Simulation summary

With r2SCAN shifted to the HSE06 gap, we obtain for BaScNpO6 in P-31c a n_⊥c (λ = 589 nm) of 2.11 and a refractive index at 589 nm for light polarized along c of 1.97.
Calculations on CaCdZn2Se4 in I-42m with TASK yield a calculated difference between the minimum direct gap and the fundamental gap with the TASK functional of 0.00 eV.
Calculations on MgZn2As2 in P-3m1 with DFT-r2SCAN yield a bulk modulus B of 70 GPa.
With r2SCAN+U, we obtain for Bi4Cr3RhO12 in R3, no. 146 a magnetic moment of 0.1 μB/atom.
Calculations on SrFe6Ge6 in P6/mmm, no. 191 with DFT-r2SCAN yield a real part of the dielectric constant at a wavelength of 633 nm of 6.6 and an ε_2 at 633 nm of 20.
Calculations on Zr3TiAu4Al4 in C2/m, no. 12 with PET-OMat-S (machine-learned potential) yield a Hill-averaged shear modulus G_H of 51.10 GPa, a polycrystalline Young's modulus (Hill) of 133.7 GPa, a highest zone-center phonon frequency of the computed cell of 322.9 cm-1, a Poisson's ratio (Voigt–Reuss–Hill average) of 0.308, a polycrystalline P-wave velocity of 4.434 km s⁻¹ and a transverse sound velocity v_t of the polycrystalline aggregate of 2.337 km s⁻¹.
With DFT-r2SCAN, we obtain for Zr3Ti3N in Fd-3m, no. 227 a V_zz at the Zr nucleus of 10.1 ×10²¹ V/m², an EFG asymmetry parameter η at the Zr site of 0.69, a size of the Zr NMR quadrupolar coupling C_Q of 43.2 MHz, a highest-frequency Zr NQR line of 12.0 MHz, a V_zz at the N nucleus of 0.46 ×10²¹ V/m² and an EFG asymmetry parameter η at the N site of 0.00.
Calculations on PdCu5 in Amm2 with DFT-r2SCAN yield an imaginary part of the dielectric constant due to interband transitions at 0.5 eV of 52, an imaginary part of the dielectric constant due to interband transitions at 0.75 eV of 20, an imaginary part of the dielectric constant due to interband transitions at 1 eV of 22, an imaginary part of the dielectric constant due to interband transitions at 1.25 eV of 20, an imaginary part of the dielectric constant due to interband transitions at 1.5 eV of 16 and an imaginary part of the dielectric constant due to interband transitions at 2 eV of 14.
With DFT (LDA), we obtain for BaPt2Sb2 in C2/m, no. 12 a density of states N(E) averaged over approximately E_F ± 0.2 eV of 0.562 states/eV per atom.
Calculations on the rutile-structured SnO2 (101)–Sb (0001) interface with r2SCAN+rVV10 yield an equilibrium interface separation d_eq of 2.19 Å.
With DFT-r2SCAN, we obtain for Heusler Co2MnSi in Fm-3m, no. 225 a color coordinate L* of 69, a CIE 1976 b* coordinate of -12 and a CIELAB chroma of 13.
Calculations on a Tm-for-Ba substitution in hexagonal antiperovskite Ba3SbN with DFT-HSE06 (remark: 4f levels left out) yield a (0/+) donor level above the valence band of 1.43 eV and a (0/+) donor level below the conduction band of 0.00 eV.
Calculations on holes in BeAlB in F-43m with r2SCAN+SOC (remark: The undoped crystal's own electrons and holes change the coefficient by 10 μV/K or more up to 10²⁰ per cm³ at 300 K, up to 10²⁰ at 600 K and up to 10²⁰ at 900 K, and the second set's often at heavier doping and lower temperature too. Those values hang on the gap, and on giving electrons and holes the same relaxation time. r2SCAN can close a real gap. HSE06 gives these bands a gap of 0.24 eV) yield a Seebeck coefficient (1e+18 cm⁻³ doping, 900 K) of 19 μV/K, a Seebeck coefficient (1e+19 cm⁻³ doping, 900 K) of 26 μV/K, a Seebeck coefficient (1e+20 cm⁻³ doping, 900 K) of 89 μV/K and a Seebeck coefficient (1e+21 cm⁻³ doping, 900 K) of 93 μV/K.
With r2SCAN+rVV10, we obtain for a Mn3Ga (001)/SrTiO3 (100) junction a shortest nearest-neighbor distance across the interface of 1.96 Å and an interface dipole potential step ΔV of 0.00 eV.
With DFT-HSE06, we obtain for C on O's site in amorphous La2Hf2O7 (remark: this method failed its lab check; a learned potential made the glass) a σ of ε(+2/+1) − E_VBM over sites of 0.25 eV, a σ of ε(+1/0) − E_VBM over sites of 0.33 eV, a σ of ε(0/-1) − E_VBM over sites of 0.55 eV, a σ of ε(-1/-2) − E_VBM over sites of 0.33 eV, a σ of ε(+1/-1) − E_VBM over sites of 0.38 eV and a σ of ε(0/-2) − E_VBM over sites of 0.40 eV.
Measurements on Cs4PbBr6 (R-3c) find an optical gap of 3.6 eV (powder, 295 K, diffuse reflectance). With CAM-B3LYP, we obtain for rhombohedral Cs4PbBr6 (r2SCAN+rVV10 optimized structure) a calculated direct gap E_g^dir of 7.44 eV.
With DFT-r2SCAN, we obtain for Nd4PdO7 in P-1, no. 2 a bulk modulus B of 139 GPa.
With DFT-r2SCAN, we obtain for Sr4SnO5 in P1 a magnetic moment of 0.0 μB/atom.
With r2SCAN+rVV10+SOC, we obtain for a Hf-for-Ta substitution in Ta2W3Mo2 in C2/m, no. 12 (1 in every 8 substituted) a density of states N(E) averaged over approximately E_F ± 0.4 eV of 0.555 states/eV per atom.
Calculations on NbWPd6 in Pmm2 with DFT-r2SCAN yield a density of states at the Fermi level of 0.58 per eV per atom.
With DFT-r2SCAN, we obtain for PaCu2Sn in P63/mmc a tin 5s occupation number per atom of 1.3, a barycentre of the filled part of the Sn 5s band referenced to the Fermi energy of -8.06 eV, a tin 5p occupation number per atom of 3.0 and a barycentre of the filled part of the Sn 5p band referenced to the Fermi energy of -3.04 eV.
With DFT-r2SCAN, we obtain for NaCd2AlO4 in I-42m a mean Bader effective charge Q_B of Na of 0.87 e, a mean Bader effective charge Q_B of Cd of 1.21 e, a mean Bader effective charge Q_B of Al of 2.55 e and a mean Bader effective charge Q_B of O of -1.46 e.
Calculations on MnSn2SbO8 in Cmmm, no. 65 with r2SCAN+U yield a rate of change of the band gap with pressure of 20.8 meV/GPa, a calculated bandgap volume deformation potential α_V of -4.37 eV, a calculated V(∂E_g^dir/∂V) of -4.48 eV, a logarithmic derivative of the magnetic moment with respect to volume of 0.22 and a bulk modulus of 210 GPa.
Calculations on a random alloy of Mo0.75W0.25Se2 in P63/mmc with r2SCAN+rVV10 yield a volume of 21 A^3/atom.
Calculations on Y2Si4CN6 in P21/c, no. 14 (site: Y2) with a calculation of Ce³⁺'s light (r2SCAN+U ΔSCF and a learned potential's force constants) yield a width of each of the two Ce³⁺ emission bands at 300 K of 288 meV.
With BEEF-vdW, we obtain for ZrPdSn(11-20) in P63/mmc, no. 194 (9.3 Å thick) an E_vac − E_F of 4.5 eV.
With r2SCAN+rVV10, we obtain for monolayer GaSe on RuO2(110) an unrelaxed work of separation W_sep of 0.357 J/m^2, an interfacial separation d_int of 2.34 Å, a WF of the contact of 5.46 eV and a sheet-induced vacuum level shift of -0.0796 eV.
With HSE06+SOC, we obtain for mobile holes (h⁺) in Ba2Se3S in P1, no. 1 a Seebeck coefficient (1e+18 cm⁻³ doping, 600 K) of 655 μV/K, a Seebeck coefficient (1e+19 cm⁻³ doping, 600 K) of 457 μV/K, a Seebeck coefficient (1e+20 cm⁻³ doping, 600 K) of 261 μV/K and a Seebeck coefficient (1e+21 cm⁻³ doping, 600 K) of 93 μV/K.
With DFT-r2SCAN, we obtain for Cu3VSeS3 in R3m a root-mean-square displacement of Cu along one axis at 298 K of 0.112 Å, a root-mean-square displacement of V along one axis at 298 K of 0.078 Å, a root-mean-square displacement of Se along one axis at 298 K of 0.096 Å and a root-mean-square displacement of S along one axis at 298 K of 0.096 Å.
With DFT-r2SCAN, we obtain for LaRhBN in P4/nmm an unscreened plasma frequency of 3.9 eV, an rms Fermi velocity of 0.64 ×10⁶ m/s, a sum of the spin-up and spin-down DOS at the Fermi energy of 0.20 per eV per atom, an Eliashberg coupling constant λ of 0.29, a transport EPC parameter of 0.28 and a phonon energy at 50% of the integrated transport EPC strength λ_tr of 27 meV.
With DFT-r2SCAN, we obtain for Ti3Co4Cu in R-3m, no. 166 a shear modulus G of 80.2 GPa, a Young's modulus of elasticity of 207 GPa, a Poisson's ratio of 0.29, a calculated density of 7.35 g cm⁻³, a bulk modulus of 167 GPa and an A^U of 0.23.
Calculations on a substitutionally disordered alloy of Cr0.125Zn0.875O in P63mc, no. 186 with DFT-r2SCAN yield an average zinc–oxygen nearest-neighbour (NN) separation of 1.98 Å and an average chromium–oxygen nearest-neighbour (NN) separation of 2.04 Å.